Computed values

compound; space group; system; lab value; functional; average volume per atom [Å3/atom]
Ti2HfNbC4; P4mm; -; -; LDA; 11
Rb2Cu2HfS4; C222; +3% uniaxial strain along [001]; -; HSE06; 25
Mg4Si3GeN8; P1; +1.2% uniaxial strain along [010]; -; PBEsol; 11
ordered Cs0.5Rb0.5AgBr0.5Cl1.5; Cm; -; -; HSE06; 34
CsCdBi; P4/nmm; -; -; r2SCAN; 39
Ca2NI; P63/mmc; +2% (10-10) biaxial strain; -; r2SCAN; 23
ZnLuAlS4; I-4; -; -; LDA; 20
Th5Pb4; P63/mcm; -; -; r2SCAN; 31
LaInGeN2O2; P3m1; -; -; MS-PBEl; 17
Tl3Sc3US8; R-3m; -; -; r²SCAN+rVV10; 25
MnFeAl2; Cmmm; -; -; r2SCAN; 13
Ag2NpI6; R3; -; -; r²SCAN+rVV10; 36
TiW2Mo4Al; R3m; -1% [0001] uniaxial strain; -; PBEsol; 15
MgTiAg4; Cmmm; +1.5% [100] uniaxial strain; -; r2SCAN; 17
Gd3WO6(BO3); P63; -; -; r2SCAN; 12
FeCl2·2H2O; C2/m; -; volume 12.57 Å³/atom (diffraction); r²SCAN+U+rVV10; 12
MgPd2Zn2; P4/mbm; -; -; r2SCAN; 15
CdAlSbTe; R3m; -; -; r²SCAN+rVV10; 32
TiB; Pnma; -; volume 10.67 Å³/atom (diffraction); r2SCAN; 11
Mg5ZnSe3Te3; P3m1; +1.5% (11-20) biaxial strain; -; PBEsol; 29
Li3Ba2TaN4; C2/c; -; -; r2SCAN; 15
Sr2GaSn6; Amm2; -; -; r2SCAN; 30
Pt3Zn; I4/mmm; -; Pt3Zn (Pm-3m): volume 14.75 Å³/atom (diffraction); PET-OMat-S (machine-learned potential); 15
C2H12Ga2N2; P21/c; -; -; r²SCAN+D3(BJ); 9